{"compound": "V4MoO13", "space_group": "Pmm2, #25", "method": "r²SCAN", "remark": "without LO-TO splitting", "maximum zone-center phonon frequency (no LO-TO splitting) [cm^-1]": 1047}
{"compound": "Al3PSb2", "space_group": "I-4m2, #119", "system": "sheared by +2.25% between the [001] and [100] axes", "method": "GGA-PBEsol", "remark": "without LO-TO splitting", "maximum zone-center phonon frequency (no LO-TO splitting) [cm^-1]": 380}
{"compound": "AlBN2", "space_group": "P3m1", "method": "GGA-PBEsol", "remark": "without LO-TO splitting", "maximum zone-center phonon frequency (no LO-TO splitting) [cm^-1]": 1020}
{"compound": "CuAu-ordered Ga2AsSb", "space_group": "P-4m2, #115", "method": "GGA-PBEsol", "remark": "without LO-TO splitting", "maximum zone-center phonon frequency (no LO-TO splitting) [cm^-1]": 239}
{"compound": "titanium nitride", "system": "-1.2% [110] uniaxial strain", "method": "MEAM (force field)", "remark": "without LO-TO splitting", "maximum zone-center phonon frequency (no LO-TO splitting) [cm^-1]": 558}
{"compound": "silicon diselenide", "space_group": "I-42d, #122", "measured": "SiSe2 (bulk chain structure of edge-sharing tetrahedra, Ibam): highest zone-centre phonon 515 cm⁻¹ (Raman)", "method": "GGA-PBEsol", "remark": "without LO-TO splitting", "maximum zone-center phonon frequency (no LO-TO splitting) [cm^-1]": 444}
{"compound": "RbMgBr3", "space_group": "P6_3/mmc, #194", "method": "r²SCAN+rVV10", "remark": "without LO-TO splitting", "maximum zone-center phonon frequency (no LO-TO splitting) [cm^-1]": 342}
{"compound": "CsCl-type AuZn", "system": "under 20 GPa pressure", "method": "GGA-PBEsol", "remark": "without LO-TO splitting", "maximum zone-center phonon frequency (no LO-TO splitting) [cm^-1]": 192}
{"compound": "Al3NP2", "space_group": "Imm2", "method": "PET-OMat-S (machine-learned potential)", "remark": "without LO-TO splitting", "maximum zone-center phonon frequency (no LO-TO splitting) [cm^-1]": 639}
{"compound": "antifluorite Li2Te", "space_group": "Fm-3m", "system": "at 1.5 GPa", "method": "GGA-PBEsol", "remark": "without LO-TO splitting", "maximum zone-center phonon frequency (no LO-TO splitting) [cm^-1]": 329}
{"compound": "TlBiCl4", "space_group": "P2/c, #13", "method": "r²SCAN+rVV10", "remark": "without LO-TO splitting", "maximum zone-center phonon frequency (no LO-TO splitting) [cm^-1]": 275}
{"compound": "Ga2BP3", "space_group": "P3m1", "method": "PET-MAD-S 1.6 (machine-learned potential)", "remark": "without LO-TO splitting", "maximum zone-center phonon frequency (no LO-TO splitting) [cm^-1]": 720}
{"compound": "AlB2-type scandium diboride", "space_group": "P6/mmm, #191", "system": "under 3 GPa pressure", "method": "GGA-PBE", "remark": "without LO-TO splitting", "maximum zone-center phonon frequency (no LO-TO splitting) [cm^-1]": 766}
{"compound": "CrThGeO7", "space_group": "R3m", "method": "r²SCAN", "remark": "without LO-TO splitting", "maximum zone-center phonon frequency (no LO-TO splitting) [cm^-1]": 1003}
{"compound": "NbRuSi", "space_group": "F-43m", "method": "DFT-LDA", "remark": "without LO-TO splitting", "maximum zone-center phonon frequency (no LO-TO splitting) [cm^-1]": 272}
{"compound": "B2 TiRu", "space_group": "Pm-3m", "system": "at 3 GPa", "method": "GGA-PBE", "remark": "without LO-TO splitting", "maximum zone-center phonon frequency (no LO-TO splitting) [cm^-1]": 226}
{"compound": "Rb3Lu2(AsO4)3", "space_group": "R-3c, #167", "method": "r²SCAN", "remark": "without LO-TO splitting", "maximum zone-center phonon frequency (no LO-TO splitting) [cm^-1]": 921}
{"compound": "W2CoNi", "space_group": "Pmmm, #47", "method": "SevenNet-0 (machine-learned potential)", "remark": "without LO-TO splitting", "maximum zone-center phonon frequency (no LO-TO splitting) [cm^-1]": 232}
{"compound": "B2 MgAg", "space_group": "Pm-3m, #221", "system": "(001) biaxial strain, ε∥ = +4.5%, ε⊥ = 0", "method": "EAM (force field)", "remark": "without LO-TO splitting", "maximum zone-center phonon frequency (no LO-TO splitting) [cm^-1]": 198}
{"compound": "magnesium telluride", "space_group": "Fm-3m, #225", "measured": "MgTe (phase not stated): zone-centre TO phonon 235 cm⁻¹ (300 K, Raman spectroscopy)", "method": "GGA-PBEsol", "remark": "without LO-TO splitting", "maximum zone-center phonon frequency (no LO-TO splitting) [cm^-1]": 158}
{"compound": "sodium chloride", "system": "(001) plane strained biaxially by -1.5%", "measured": "NaCl (Fm-3m): highest zone-centre phonon 164 cm⁻¹ (film, far-infrared transmission)", "method": "GGA-PBEsol", "remark": "doubtful; without LO-TO splitting", "maximum zone-center phonon frequency (no LO-TO splitting) [cm^-1]": 193}
{"compound": "Rb2PbGeBr6", "space_group": "Pc, #7", "method": "r²SCAN", "remark": "without LO-TO splitting", "maximum zone-center phonon frequency (no LO-TO splitting) [cm^-1]": 215}
{"compound": "berndtite (tin disulfide)", "space_group": "P-3m1, #164", "system": "under 1.5 GPa pressure", "measured": "SnS2 (P-3m1) at ambient pressure: highest zone-centre phonon 339 cm⁻¹ (single crystal, room-temperature far-infrared reflectivity)", "method": "PBE+D3(BJ)", "remark": "without LO-TO splitting", "maximum zone-center phonon frequency (no LO-TO splitting) [cm^-1]": 336}
{"compound": "Na4SrAs2", "space_group": "R-3m, #166", "method": "r²SCAN+rVV10", "remark": "without LO-TO splitting", "maximum zone-center phonon frequency (no LO-TO splitting) [cm^-1]": 234}
{"compound": "Na4Al3Si3O12Cl", "space_group": "P-43n", "method": "r²SCAN", "remark": "without LO-TO splitting", "maximum zone-center phonon frequency (no LO-TO splitting) [cm^-1]": 1080}
{"compound": "V2O5", "space_group": "Pmc21", "measured": "V2O5 (Pmmn): highest zone-centre phonon 992 cm⁻¹ (Raman spectroscopy)", "method": "r²SCAN", "remark": "without LO-TO splitting", "maximum zone-center phonon frequency (no LO-TO splitting) [cm^-1]": 1083}
{"compound": "InAlNSb", "space_group": "R3m, #160", "method": "GGA-PBE", "remark": "without LO-TO splitting", "maximum zone-center phonon frequency (no LO-TO splitting) [cm^-1]": 646}
{"compound": "Ca2Zr3O8", "space_group": "Pm, #6", "method": "r²SCAN", "remark": "without LO-TO splitting", "maximum zone-center phonon frequency (no LO-TO splitting) [cm^-1]": 776}
{"compound": "rock-salt hafnium nitride", "space_group": "Fm-3m, #225", "system": "uniaxial strain ∥ [001]: +3%, transverse dimensions constant", "method": "r²SCAN", "remark": "without LO-TO splitting", "maximum zone-center phonon frequency (no LO-TO splitting) [cm^-1]": 490}
{"compound": "Cu3Au-type HfIr3", "system": "(001) plane strained biaxially by +1.2%", "method": "GGA-PBEsol", "remark": "without LO-TO splitting", "maximum zone-center phonon frequency (no LO-TO splitting) [cm^-1]": 175}
{"compound": "ZnSnSb2", "space_group": "I-42d", "method": "GGA-PBEsol", "remark": "without LO-TO splitting", "maximum zone-center phonon frequency (no LO-TO splitting) [cm^-1]": 202}
{"compound": "In2AlAs3", "space_group": "I-4m2, #119", "method": "GGA-PBEsol", "remark": "without LO-TO splitting", "maximum zone-center phonon frequency (no LO-TO splitting) [cm^-1]": 342}